First-principles data

At the r2SCAN+U level, BiCrO3 [P21/c] shows a volume of 12.5 Å³/atom. In experiments on BiCrO3 (C2/c), the volume is 11.77 Å³/atom (50 K, diffraction).

At the r2SCAN+rVV10 level, BaSrZnP2 [Cmc21] (temperature: 600 K) shows a cubic forces at classical thermal displacements percent of harmonic of 26, a four phonon percent of heat carrying phonons scattering of 19 and a tunnelling percent of conductivity of 22.